{"compound": "Ca2CuO3", "space_group": "Immm", "system": "on the lattice of Sr2CuO3", "method": "PBEsol+DMFT", "max. long-lived d moment (PM state) [μ_B]": 0.790, "maximum instantaneous local moment of a d shell [μ_B]": 0.922}
{"compound": "C17H13AgClN3S", "space_group": "P-1", "method": "r²SCAN+rVV10", "calculated band gap [eV]": 2.72}
{"compound": "GaSnMoO6", "space_group": "P42nm", "method": "r²SCAN+U", "average net Bader charge per Ga atom [e]": 2.05, "average net Bader charge per Sn atom [e]": 2.61, "average net Bader charge per Mo atom [e]": 2.72, "average net Bader charge per O atom [e]": -1.23}
{"compound": "AuAs", "space_group": "P4/nmm", "method": "rev-vdW-DF2", "lowest q = 0 optical phonon frequency ν_opt (minus sign if imaginary) [1/cm]": -78.43}
{"compound": "Sn₂SeS₃", "space_group": "Pm", "method": "r²SCAN+rVV10", "density of states effective mass of holes [m0]": 1.9, "effective density of states in the valence band at 300 K [per cm³]": 6.4e+19, "energy separation between the two highest valence bands [eV]": 0.10}
{"compound": "Y₂Cu₃Zn₁₄(011̄5) slab", "space_group": "R3̄m", "method": "DFT-r2SCAN", "surface energy [J m⁻²]": 1.42}
{"compound": "In₅Ga₂P₃Sb₄", "space_group": "R3m", "method": "DFT-r2SCAN", "cell parameter a [angstrom]": 4.354, "c-axis lattice parameter [angstrom]": 75.32, "volumetric mass density [g/cm³]": 5.211, "mean nearest-neighbour distance [angstrom]": 2.632}
{"compound": "Sc₃Cu₆Ga₅", "space_group": "Immm", "method": "DFT-r2SCAN", "atomic volume [A^3/atom]": 15.1}
{"compound": "NbGa", "space_group": "Cmcm", "system": "-1.5% biaxial strain in the (010) plane, other dimensions held", "method": "HSEsol", "remark": "doubtful: the average over energy may be far from the value at the Fermi level itself, and can even change the other way", "DOS near EF (about ±0.2 eV) [states/eV per atom]": 0.185}
{"compound": "CsGaSb₂", "space_group": "C2/c", "method": "r²SCAN+SOC", "SOC-induced valence-band spin splitting [meV]": 0.00, "valence-band spin-splitting strength αv [eV Å]": 0.00, "spin-splitting energy ΔE (CB) [meV]": 0.00, "spin-splitting parameter α of the conduction band [eV Å]": 0.00}
{"compound": "Zr₂CoRhSb₂", "space_group": "Pm", "method": "DFT-r2SCAN", "convex hull distance ΔE_hull [meV atom⁻¹]": 12, "E_coh [eV per atom]": 5.38, "volumetric mass density [g/cm³]": 8.24, "formation energy E_f calculated with spin–orbit coupling (SOC) [eV per atom]": -0.937}
{"compound": "Pt12AlSn3", "space_group": "P4/mmm", "method": "DFT-r2SCAN", "calculated band gap [eV]": 0.00}
{"compound": "BaHfSb2O8", "space_group": "C2/m", "system": "on the lattice of BaHfAs2O8", "method": "DFT-PBEsol", "lowest q = 0 optical phonon frequency ν_opt (minus sign if imaginary) [1/cm]": -60.30, "average high-frequency dielectric constant": 3.771, "direction-averaged n(0)": 1.942}
{"compound": "CoRu5Ir6", "space_group": "Immm", "method": "DFT-r2SCAN", "Co-projected spin moment magnitude from a calculation with spin-orbit coupling [μ_B]": 1.98, "Ru-projected spin moment magnitude from a calculation with spin-orbit coupling [μ_B]": 0.21}
{"compound": "SrErIO₆", "space_group": "P3̄1c", "method": "DFT-r2SCAN", "remark": "4f levels left out", "calculated band gap [eV]": 3.35}
{"compound": "Mg₃HgTe₄", "space_group": "P4̄3m", "method": "DFT-r2SCAN", "heat of formation [eV per atom]": -0.83}
{"compound": "amorphous HfTaGeOx (Hf:Ta:Ge = 41:37:22)", "method": "r²SCAN+rVV10", "remark": "a learned potential made the glass", "gravimetric density [g/cm³]": 7.494, "Young's modulus [GPa]": 103, "average cation coordination number": 5.61, "avg. bond length [angstrom]": 1.998, "energy of formation from the elements [eV per atom]": -3.01}
{"compound": "Sc₂Rh₅SiB₂", "space_group": "P4/mbm", "method": "DFT-r2SCAN", "(1/ρ)(dρ/dT) at 300 K [% per K]": 0.37, "specific electrical resistance at 77 K [μΩ-cm]": 4.5, "electrical resistivity ρ at 300 K of a 8 nm wire oriented along the most favourable of the three axes [μΩ-cm]": 16, "current-weighted electron mean free path at 300 K [nm]": 10, "Drude scattering time τ at 300 K [fs]": 17, "electronic part of the thermal conductivity at 300 K derived from the electrical resistivity via the W–F law [W/(m K)]": 27}
{"compound": "HfSn₂S₅Se", "space_group": "Cm", "system": "-4.5% uniaxial strain along [001], other dimensions held", "method": "PET-MAD-S 1.6+D3(BJ) (machine-learned potential)", "lowest q = 0 optical phonon frequency ν_opt (minus sign if imaginary) [1/cm]": 44.77}
{"compound": "KSnFBr₂", "space_group": "P2₁/m", "method": "DFT-r2SCAN", "calculated largest Eg near the Fermi energy [eV]": 3.275, "calculated gap between the highest occupied and lowest unoccupied levels [eV]": 3.275}
{"compound": "Sc₃Ag₄Ga₂", "space_group": "C2/m", "method": "DFT-r2SCAN", "plasma frequency [eV]": 4.08, "RMS Fermi velocity [×10⁵ m/s]": 4.56, "product of electrical resistivity ρ and carrier mean free path λ [×10⁻¹⁶ Ω m²]": 14.6, "minimum plasma energy ħω_p [eV]": 3.34, "highest plasma frequency ωp in any direction [eV]": 4.92, "ρ0λ along the best axis [×10⁻¹⁶ Ω m²]": 10.3}
{"compound": "zinc-blende GaAs", "space_group": "F-43m", "system": "As on Ga's site next to In on Ga's site", "method": "DFT-HSE06", "remark": "shallow levels aren't counted", "highest stable q [e]": 2, "lowest stable charge state q_min [e]": 0}
{"compound": "TiTaMo₂", "space_group": "Pmmm", "method": "DFT-PBEsol", "B0 [GPa]": 215}
{"compound": "L10 MnGa", "space_group": "P4/mmm", "method": "DFT-r2SCAN", "shear modulus of elasticity [GPa]": 69, "Young's modulus [GPa]": 168}
{"compound": "cubic Laves phase LaPt₂", "method": "DFT-r2SCAN", "heat of formation [eV per atom]": -1.16}
{"compound": "Mn₁₅O₂₈", "space_group": "P1̄", "method": "r²SCAN+U", "effective mass of electrons [m0]": 2.40}
{"compound": "CaTiPt₂Al", "space_group": "I4̄m2", "method": "DFT (LDA)", "atomic volume [A^3/atom]": 18.5}
{"compound": "Mg₄P₆N₁₂S", "space_group": "I4̄3m", "method": "DFT-r2SCAN", "atomic volume [A^3/atom]": 12.4, "measured": "volume 12.37 Å³/atom (diffraction)"}
{"compound": "C12H12ClFN2O3", "space_group": "P-1", "method": "r²SCAN+rVV10 shifted to the HSE06 gap", "refractive index at 589 nm for light polarized at 43° to a": 1.51, "refractive index at 589 nm at 14° to the c axis": 1.81, "refractive index at 589 nm for light polarized at 49° to a": 2.46}
{"compound": "MnRu₂Co₃", "space_group": "C2/m", "system": "on the lattice of MnFe2Co3", "method": "DFT-HSE06", "magnetization M [Bohr magnetons per atom]": 1.95}
{"compound": "GdAlO₃ perovskite", "space_group": "Pnma", "system": "oxygen 1s core state", "method": "DFT-HSE06", "EB referred to the valence-band maximum (VBM) [eV]": 526.54}
{"compound": "Co₂PtCu₂", "space_group": "P4/mmm", "method": "r²SCAN+DMFT at 600 K with a fixed double counting, paramagnetic", "band gap of the paramagnetic state from DMFT [eV]": 0.0}